DFT results

r2SCAN gives orthorhombic NiZr2As (Amm2) a reflectance (450 nm) of 44 %, a reflectance (550 nm) of 53 %, a reflectance (633 nm) of 52 % and a reflectance (650 nm) of 51 %.

r2SCAN gives monoclinic Ir6MnTi5 (P2/m) an electrons per atom (filled shells, Ti 3d) of 2.8, a band centre from the Fermi level (filled shells, Ti 3d) of -3.02 eV, an electrons per atom (filled shells, Mn 3d) of 5.5, a band centre from the Fermi level (filled shells, Mn 3d) of -3.26 eV, an electrons per atom (filled shells, Ir 5d) of 8.0 and a band centre from the Fermi level (filled shells, Ir 5d) of -3.62 eV.

r2SCAN predicts that RhPO4 (Imma) has an energy above hull of 0.0 meV/atom, a cohesive energy of 5.09 eV/atom and a density of 4.48 g/cm³.

In the lab, SmKS2 (R-3m) shows a volume of 26.78 Å³/atom (293 K, diffraction). r2SCAN gives rhombohedral SmKS2 (R-3m) a volume of 27.1 Å³/atom.

r2SCAN+rVV10 with HSE06 band edges predicts that an arsenic vacancy in tetragonal Ga2CuAsTe2 (I-4m2) (in the growth regime where the defect forms most readily) has a formation energy with Fermi level at valence band top (charge +1) of 2.59 eV and a formation energy with Fermi level at valence band top (charge -3) of 4.47 eV.

AM05 predicts that monoclinic Hg3NBr3 (Pm) has a lowest optical phonon at the zone centre (negative if imaginary) of 22.15 cm⁻¹.

r2SCAN+SOC gives monoclinic MnNbP2O8 (P2_1/m) a spin magnetisation of 0.31 T.

r2SCAN gives orthorhombic MoTi2Si6 (C222) a bulk modulus of 172 GPa.

r2SCAN predicts that Zn7(SO4)2(OH)10 (P-1) has an elastic constant (C24) of 12.3 GPa, an elastic constant (C25) of 5.1 GPa, an elastic constant (C26) of 8.2 GPa, an elastic constant (C34) of -8.2 GPa, an elastic constant (C35) of 8.2 GPa and an elastic constant (C36) of 3.8 GPa.

r2SCAN predicts that MoZn3 (P63/mmc) has an interband ε2 (0.5 eV) of 20, an interband ε2 (0.75 eV) of 26, an interband ε2 (1 eV) of 32, an interband ε2 (1.25 eV) of 24, an interband ε2 (1.5 eV) of 18 and an interband ε2 (2 eV) of 20.

r2SCAN+rVV10 gives monoclinic Y6As3TeSe2 (C2/m) a unscreened plasma energy of free electrons of 4.14 eV, a least unscreened plasma energy over polarisations of 3.63 eV, a lowest plasmon of 1.66 eV, a width of clear window above plasmon of 0.33 eV, a sunlight absorbed by an opaque piece of 56 % and a daylight through a 10 nm film of 70 %.

r2SCAN+rVV10 with HSE06 band edges gives a substitutional nitrogen impurity at the selenium site in orthorhombic Y2TeSe2 (Immm) (remark: further charges may be stable) a zero phonon line (electron capture at charge 0) of 1.78 eV, a relaxation energy (electron capture at charge 0) of 0.39 eV, a mean phonon energy (electron capture at charge 0) of 20 meV, a lower bound on the Huang Rhys factor (electron capture at charge 0) of 19.6, a classical barrier to nonradiative capture (electron capture at charge 0) of 1.26 eV and an emission peak if radiative (electron capture at charge 0) of 1.40 eV.

r2SCAN+rVV10 with HSE06 band edges gives hydrogen at an interstitial site in monoclinic silicon arsenide (C2/m) a transition level above valence band (+1/-1) of 0.71 eV and a transition level below conduction band (+1/-1) of 0.82 eV.

r2SCAN gives Ag4Zn5Ga2 (C2/m) a field gradient Vzz (Ga) of -5.02 ×10²¹ V/m², a field gradient's asymmetry (Ga) of 0.97, a quadrupole coupling size (Ga) of 20.8 MHz and a highest NQR line (Ga) of 11.9 MHz.

r2SCAN+rVV10 gives cubic Pb2K2O3 (I2_13) a shear modulus of 17 GPa and a Young's modulus of 43 GPa.

r2SCAN+U predicts that rhombohedral FeMg2BiO6 (R3) has a rms displacement at 298 K (O, c) of 0.076 Å and a rms displacement at 298 K (O, perpendicular to c) of 0.071 Å.